| Formula | Symmetry | System | Functional | Remark | Result | measured |
|---|---|---|---|---|---|---|
| BaAg$_2$GeSe$_4$ | I222 | F-for-Se substitution | HSE06 hybrid DFT | - | transition level ε(-/+) measured from the VBM 0.44 eV; transition level ε(-/+) measured down from the CBM 0.48 eV | - |
| CuIn$_3$Sb$_2$Te$_2$ | P-4m2 | at 600 K | r2SCAN+rVV10 | - | a-axis lattice thermal conductivity 3.1 W/m-K; lattice thermal conductivity along the b axis 3.1 W/m-K; κ$_{lat}$ (c axis) 2.5 W/m-K | - |
| Y$_4$ZnN$_3$ | P6$_3$/mmc | - | r2SCAN meta-GGA | - | Y 4d orbital occupancy per atom 1.7; occupied Y 4d band center relative to the Fermi level -2.88 eV; Zn 3d orbital occupancy per atom 10; occupied Zn 3d band center relative to the Fermi level -7.04 eV; N 2p orbital occupancy per atom 4.2; occupied N 2p band center relative to the Fermi level -3.41 eV | - |
| Li$_2$SnSiS$_4$ | I-42m | - | HSE06 hybrid DFT | - | calculated bandgap 2.57 eV | - |
| ordered Rb$_{0.5}$K$_{1.5}$S | P-4m2 | - | r2SCAN+rVV10 | - | electron effective mass 0.37 m_0 | - |
| X1-Y$_2$SiO$_5$ | - | Al-for-Si substitution | r2SCAN with HSE06 band edges | further charges may be stable | ZPL (e⁻ capture at q = 0) 5.26 eV; Franck–Condon shift for electron capture at charge 0 1.19 eV; avg. phonon energy (e⁻ capture at q = 0) 68 meV; lower limit on the Huang–Rhys factor for electron capture by a center of charge 0 17.5; classical activation energy for non-radiative electron capture by a centre of charge 0 3.48 eV; luminescence peak if a centre of charge 0 captures an electron radiatively 4.07 eV | - |
| NiS | P6$_3$/mmc | - | r2SCAN meta-GGA | - | cell volume per atom 14.0 Å³ per atom | NiS (R3m): volume 14.02 Å³/atom (diffraction) |
| Mg$_2$In$_8$Sn | P4/mmm | - | r2SCAN meta-GGA | - | DOS(E$_F$) 0.42 per eV per atom | - |
| Mn$_2$TaSe$_6$ | C2/m | - | r2SCAN+rVV10 | - | Fermi-level DOS including spin-orbit effects 0.35 per eV per atom | - |
| (10-10) RbCd(CO$_3$)F surface | P-6m2 | CdF-terminated, with O beneath, from the bulk band edges | r2SCAN meta-GGA | - | surface ionization potential 6.54 eV | - |
| Mg$_2$Am$_3$Sb$_3$O$_{14}$ | R-3m | - | HSE06 hybrid DFT | - | calculated minimum direct band gap 2.39 eV | - |
| BaSb2B2O7 | R32 | K on Ba's site | DD-RSH-CAM | further charges may be stable | transition level ε(-/0) measured from the VBM 0.61 eV; transition level ε(-/0) measured down from the CBM 3.92 eV | - |
| Ag$_2$Te$_2$Se | C2/m | - | r2SCAN+rVV10 | metallic, and in good metals electrons carry most of the heat | K/μ 8.86; compressional wave velocity 3.13 km s⁻¹; speed of sound (transverse waves) 0.98 km s⁻¹; Debye velocity 1.12 km s⁻¹; characteristic Debye temperature Θ 113 K; minimum lattice thermal conductivity 0.32 W/m-K | - |
| Ba$_2$PtSi | P2$_1$/m | - | r2SCAN meta-GGA | - | absorption cross section per unit volume of a small sphere in water from 400 to 700 nm 18 μm²/μm³; absorption cross section per unit volume of a small sphere in water from 700 to 1350 nm 6.3 μm²/μm³ | - |
| ScZr$_3$O | Pm-3m | - | r2SCAN meta-GGA | - | ε$_1$ at 633 nm 6.0; imaginary part of the dielectric function at 633 nm 34 | - |
| In$_5$Al | I4/mcm | - | r2SCAN meta-GGA | - | cell volume per atom 25.5 Å³ per atom | - |